Q: What does r²SCAN+rVV10 give for Tl4MgBr6 (P4/mnc, tetragonal)?
A: The energy above the hull (EAH) is 5 meV/atom, the E_coh is 2.99 eV per atom, the density ρ is 6.48 g/cm³ and the ΔHf (incl. SOC) is -1.100 eV per atom.

Task: estimate the DFT-PBEsol result for VNiSi (P6_3/mmc, hexagonal).
Answer: average DOS within approximately ±0.4 eV of the Fermi level 0.982 states/eV per atom

Q: What does r²SCAN+rVV10 give for La6GeSe2S3 (C2/m, monoclinic)?
A: The Ge 4p-band center vs. EF (occupied states) is -1.48 eV, the occupation n_4p per Se atom is 4.5, the Se 4p-band center vs. EF (occupied states) is -4.25 eV, the occupation n_3p per S atom is 4.5 and the S 3p-band center vs. EF (occupied states) is -4.57 eV.

Task: estimate the r²SCAN+rVV10 result for FrSnSb (P6_3mc, hexagonal).
Answer: energy above the hull (EAH) 0.0 meV/atom, density ρ 6.13 g/cm³ and ΔHf (incl. SOC) -0.416 eV per atom

Task: estimate the r²SCAN+U result for MgZnNiF6 (P-31c, trigonal).
Answer: occupation n_3d per Zn atom 10, centre of gravity of the occupied Zn 3d states with respect to the top of the valence band -3.04 eV, occupation n_3d per Ni atom 8.1, centre of gravity of the occupied Ni 3d states with respect to the top of the valence band -1.45 eV, occupation n_2p per F atom 5.8 and centre of gravity of the occupied F 2p states with respect to the top of the valence band -2.80 eV

Q: What does r²SCAN+U+rVV10 give for C14H28CoN2O12 (P-1, triclinic)?
A: The net spin moment is 0.05 μB/atom.

Q: What does DFT (LDA) give for CdS (R3m, rhombohedral)?
A: The mean atomic volume is 24.0 Å³ per atom.
Measurements on CdS (F-43m) find a volume of 24.81 Å³/atom (diffraction).

Q: What does r²SCAN+SOC give for CB electrons in scheelite-type CaSeO4?
A: The Seebeck coefficient S at T = 600 K and doping concentration 1e+18 cm⁻³ is -510 uV/K, the Seebeck coefficient S at T = 600 K and doping concentration 1e+19 cm⁻³ is -314 uV/K, the Seebeck coefficient S at T = 600 K and doping concentration 1e+20 cm⁻³ is -137 uV/K and the Seebeck coefficient S at T = 600 K and doping concentration 1e+21 cm⁻³ is -48 uV/K.

Q: What does r²SCAN+rVV10 give for Hg(HF)2(OH)F (P2_1/m, monoclinic)?
A: The formation energy per atom is -1.43 eV per atom.

Task: estimate the hybrid DFT (HSE06) result for the magnesium-zinc pair (Mg_Zn–Zn_Ga) in InGaZnO4 (P2/m, monoclinic) (alloy with ordered site occupancy).
Answer: transition level ε(-1/0) measured from the VBM 0.61 eV and transition level ε(-1/0) measured down from the CBM 2.37 eV

Q: What does DFT (r2SCAN) give for Mg2CrPt9 (P4/mmm, tetragonal)?
A: The d ln M/d ln V is 0.89 and the bulk modulus (K) is 213 GPa.

Q: What does DFT (r2SCAN) give for Cd2Os2O7 (Fd-3m, cubic)?
A: The shear modulus G is 91.6 GPa, the Young's modulus of elasticity is 236 GPa, the Poisson's ratio is 0.29, the density ρ is 8.99 g/cm³, the bulk modulus (K) is 188 GPa and the AU is 0.10.
In experiments on it, the bulk modulus is 190.4 GPa (pyrochlore, single crystal, 4 K, high-pressure single-crystal X-ray diffraction).